We ran r2SCAN meta-GGA on V₈W in I4/mmm, #139 and found that its nearest-neighbour V–V distance is 2.57 angstrom and its nearest-neighbour V–W distance is 2.63 angstrom.

We ran r2SCAN meta-GGA on ZnAu₂F₈ in P2₁/c, #14 and found that its wavenumber of the most intense infrared band is 556 cm⁻¹, its IR intensity of the most intense mode is 783 km/mol, its total integrated IR intensity is 2059 km/mol and its largest ωLO among the polar modes is 649 cm⁻¹.

When Rh on Na's site in NaRhZrO4 in Imma (in the growth that favours it most) is calculated with r2SCAN with HSE06 band edges (remark: further charges may be stable), the formation energy at the VBM for charge state +1 is 0.51 eV, the formation energy at the VBM for charge state 0 is 2.10 eV, the formation energy at the VBM for charge state -1 is 4.08 eV, the formation energy at the VBM for charge state -2 is 6.26 eV, the formation energy at the VBM for charge state -3 is 8.89 eV and the formation energy at the VBM for charge state -4 is 11.38 eV.

We ran r2SCAN+rVV10 with HSE06 band edges on a S_O center in germanium(II) oxide in Pca2₁, #29 (remark: further charges may be stable) and found that its (−2/0) level relative to the valence band maximum is 2.23 eV and its (−2/0) level's depth below the conduction band minimum is 0.48 eV.

We ran r2SCAN meta-GGA on V₂ZnAl in P4/mmm, #123 and found that its reflectance at 450 nm is 57 %, its reflectance at 550 nm is 53 %, its reflectance at 633 nm is 53 % and its reflectance at 650 nm is 53 %.

When the a-HfSiO₄/largely disordered Zn interface, with 7 interfacial O atoms per nm² is calculated with r2SCAN meta-GGA (remark: a learned potential made the glass), the electrode work function (WF) after interface cleavage is 4.573 eV.

When TlCu(CO₃)(OH) in P6₃/m, #176 is calculated with r2SCAN+rVV10, the rms vibrational amplitude of thallium in the c direction at 298 K is 0.158 angstrom, the square root of the mean-square displacement (MSD) of Tl along an axis normal to c at 298 K is 0.133 angstrom, the rms vibrational amplitude of copper in the c direction at 298 K is 0.094 angstrom, the square root of the mean-square displacement (MSD) of Cu along an axis normal to c at 298 K is 0.120 angstrom, the rms vibrational amplitude of hydrogen in the c direction at 298 K is 0.225 angstrom and the square root of the mean-square displacement (MSD) of H along an axis normal to c at 298 K is 0.185 angstrom.

We ran r2SCAN + spin-orbit coupling on TlIn₂Br₂Cl in I4/mmm, #139 and found that its valence-band spin splitting Δv is 0.00 meV, its valence-band linear Rashba/Dresselhaus spin-splitting coefficient is 0.00 eV Å, its conduction band spin-splitting energy is 0.00 meV and its conduction-band spin-splitting coefficient α is 0.00 eV Å.

When TiTaV₄ in F4̄3m, #216 is calculated with r2SCAN meta-GGA, the DOS at the Fermi level (SOC included) is 1.92 per eV per atom and the E_coh (SOC) is 5.12 eV per atom.

When CuRuTeO₆ in C2/c, #15 is calculated with r2SCAN+U, the average QTAIM charge of Cu is 1.32 e, the average QTAIM charge of Ru is 1.90 e, the average QTAIM charge of Te is 3.33 e and the average QTAIM charge of O is -1.09 e.

When TmCuS2 in Pnma is calculated with r2SCAN meta-GGA, the V/N is 20 Å3/atom. Experimentally, it has a volume of 20.40 Å³/atom (diffraction).

When an Oᵢ center in delafossite copper(I) aluminate in R3̄m, #166 (in the growth that favours it most) is calculated with r2SCAN with HSE06 band edges, the formation energy at the VBM for charge state -1 is 4.15 eV and the formation energy at the VBM for charge state -2 is 6.77 eV.